Simulation summary

r2SCAN gives Mn (elemental manganese) [Im3̄m] an imaginary part of the interband dielectric function at 0.5 eV of 9.4, an imaginary part of the interband dielectric function at 0.75 eV of 4.7, an imaginary part of the interband dielectric function at 1 eV of 2.8, an imaginary part of the interband dielectric function at 1.25 eV of 4.4, an imaginary part of the interband dielectric function at 1.5 eV of 5.1 and an imaginary part of the interband dielectric function at 2 eV of 8.1. r2SCAN predicts that ScFe₂Si₂ [Pbcm] has an E_f of -0.57 eV atom⁻¹. MS2 predicts that CuAl3P2S2 [P-4m2] has a calculated bandgap energy of 1.38 eV. r2SCAN predicts that In5BN5As [Cm] (remark: doubtful: the cells may differ in a second way, such as a distortion that only some of them made, so their differences needn't come from the stated change) has a mean atomic volume of 16.5 Å³ per atom. r2SCAN+U+rVV10 predicts that TlCdCoCl₅ [C2/c] has an electron mass 5° off the c-axis of 5.4 m_e, a m_e* along b of 11 m_e and an effective mass of conduction electrons along a direction inclined 5° to the reciprocal lattice vector a* of 25 m_e. PET-OMATPES (a learned potential that was trained on r2SCAN), at its own relaxed structure and not DFT's gives W5Si3-type Cr₅Si₃ a mean atomic volume of 11.5 Å³ per atom. In the lab, it shows a volume of 12.18 Å³/atom (diffraction). HSEsol, of the electrons alone, at long wavelengths predicts that Li₂Ti₃Pt₂AuIn₃ [I4̄m2] has a birefringence of 0.042 and an optical refractive index of 4.373. r2SCAN gives Ca₃GeO₅ [P4̄3m] (-0.5% equibiaxial strain in (001)) an electron band mass of 0.43 m_e. r2SCAN+U predicts that CuUCl₅ [C2/c] has an energy above the convex hull of 30 meV atom⁻¹ and a theoretical density of 3.76 g/cm^3. r2SCAN with HSE06's shift predicts that Ge₃₉Sb₁₆Te₄₅ glass (remark: a learned potential made the glass) has an index of refraction (n) for 1550 nm light of 4.870. r2SCAN with HSE06 band edges predicts that the Ti_Ta defect in KNaNdTaO₅ [P4/nmm] has a zero-phonon line energy E_ZPL for capture of an electron by the defect with charge 0 of 3.87 eV, a relaxation energy for electron capture in charge state 0 of 1.47 eV, an average phonon energy for electron capture in charge state 0 of 50 meV, a lower bound on the HR factor for electron capture at charge 0 of 29.5, a classical barrier for nonradiative electron capture in the 0 charge state of 0.98 eV and a vertical emission energy for radiative electron capture by the 0 state of 2.40 eV. HSE06 predicts that the La_Ta defect in O₀.₇₁₄₃Ta₀.₂₈₅₇ glass (remark: this method missed its lab check; a learned potential made the glass; only 2 of 6 sites gave a value) has a σ of the vertical level E − E_V over sites, q = -2 → -1 of 0.24 eV. HSE06 predicts that Cs₂Li₄Br₅Cl [I4̄2m] (+1.2% shear deformation between [100] and [001]) has a calculated bandgap energy of 5.89 eV. r2SCAN+rVV10 predicts that Y₆Si₂AsTe₃ [C2/m] has an imaginary part of the interband dielectric function at 3 eV of 8.3 and an imaginary part of the interband dielectric function at 5 eV of 10. r2SCAN gives NiAs-type cobalt monoselenide (remark: without LO-TO splitting) a highest phonon wavenumber at q = 0 (without LO–TO splitting) of 217 1/cm. r2SCAN+rVV10 and r2SCAN predicts that Ag₄TiSe₄ [I4̄2m] has a strongest IR peak position of 304 1/cm, an integrated molar absorption coefficient of the strongest IR band of 455 km/mol, a total intensity of the IR-active modes of 840 km/mol and a wavenumber of the highest-lying longitudinal polar phonon of 315 1/cm. r2SCAN+rVV10 gives Si₀.₃₆La₀.₁₄Te₀.₅O₁.₉₃ glass (remark: a learned potential made the glass; this method failed its lab check; its conductivities tend to be low) an AF thermal conductivity at 300 K of 0.523 W m⁻¹ K⁻¹ and a 300 K thermal diffusivity of 0.267 mm²/s. r2SCAN gives orthorhombic Y₃Ge₅ a theoretical density of 6.08 g/cm^3, a formation energy ΔE_cp relative to the most competing phases of 0 meV atom⁻¹, an energy of cohesion of 4.75 eV atom⁻¹ and a DOS at the Fermi level of 0.353 per eV per atom. r2SCAN gives La4Cu4As3P [Imm2] a DOS near E_F (about ±0.4 eV) of 0.584 states/eV per atom. r2SCAN predicts that MgO2 [Pa-3] has an energy above the convex hull of 121 meV atom⁻¹, an energy of cohesion of 4.33 eV atom⁻¹ and a theoretical density of 3.31 g/cm^3. In experiments on it, the cohesive energy is 303.6 kcal/mol (single crystal, atomization enthalpy at 298.15 K) and the density is 3.3 g/cm³. r2SCAN gives Mo6CrRe2C9 [P-62m] an E_f of -0.10 eV atom⁻¹. r2SCAN gives Fe₂Rh₃Al [Cmmm] an imaginary part of the interband dielectric function at 3 eV of 22 and an imaginary part of the interband dielectric function at 5 eV of 6.4. HSE06 predicts that a randomly substituted solid solution of PbS₀.₆₂₂Se₀.₃₇₈ [Fm3̄m] has a calculated bandgap energy of 0.77 eV. r2SCAN gives Hf₂PtCu₃ [P4mm] an elastic modulus c11 of 198 GPa, an elastic modulus c12 of 152 GPa, an elastic modulus c13 of 118 GPa, an elastic modulus c33 of 291 GPa, an elastic modulus c44 of 60.9 GPa and an elastic modulus c66 of 121 GPa. r2SCAN predicts that SrLa₂Sn₉ [P4/mmm] has an imaginary part of the interband dielectric function at 0.5 eV of 71, an imaginary part of the interband dielectric function at 0.75 eV of 66, an imaginary part of the interband dielectric function at 1 eV of 65, an imaginary part of the interband dielectric function at 1.25 eV of 46, an imaginary part of the interband dielectric function at 1.5 eV of 35 and an imaginary part of the interband dielectric function at 2 eV of 19. r2SCAN+rVV10 gives Si–H glass (88 at.% Si and 12 at.% H, 2.281 g/cm3) (remark: a learned potential made the glass; this method failed its lab check; its conductivities tend to be low) a harmonic (Allen-Feldman) thermal conductivity at 100 K of 0.420 W m⁻¹ K⁻¹, a harmonic (Allen-Feldman) thermal conductivity at 150 K of 0.545 W m⁻¹ K⁻¹, a harmonic (Allen-Feldman) thermal conductivity at 200 K of 0.618 W m⁻¹ K⁻¹, a harmonic (Allen-Feldman) thermal conductivity at 250 K of 0.662 W m⁻¹ K⁻¹, a harmonic (Allen-Feldman) thermal conductivity at 400 K of 0.720 W m⁻¹ K⁻¹ and a harmonic (Allen-Feldman) thermal conductivity at 500 K of 0.735 W m⁻¹ K⁻¹. rSCAN gives NaRhSe2 [R-3m] a calculated minimum direct band gap of 1.021 eV. r2SCAN predicts that CdInAsTe [R3m] has a theoretical density of 5.632 g/cm^3, a nearest-neighbor distance averaged over all atoms of 2.686 Å, a length of lattice vector a of 4.440 Å, a c-axis length of 22.26 Å and an average As-site bond length (4 nearest neighbors) of 2.664 Å. r2SCAN+rVV10 shifted to the HSE06 gap predicts that Fr₃MgH₅ [I4/mcm] has an ordinary index n_o at 589 nm (E ⊥ c) of 1.84 and a n_c(589 nm) of 1.85. r2SCAN gives Heusler Fe₂TiSn [Fm3̄m] a bare plasma frequency ω_pl of 2.69 eV, a root-mean-square Fermi velocity of 2.73 ×10⁵ m/s and a ρλ of 20.4 ×10⁻¹⁶ Ω m². rVV10 predicts that the (010) facet of anticotunnite dilithium sulfide (9.4 Å slab) has a surface ionization energy of 5.17 eV. r2SCAN+rVV10 predicts that RuC4O4 [Ibam] has an energy above the convex hull of 230 meV atom⁻¹, an energy of cohesion of 6.13 eV atom⁻¹ and a theoretical density of 2.61 g/cm^3.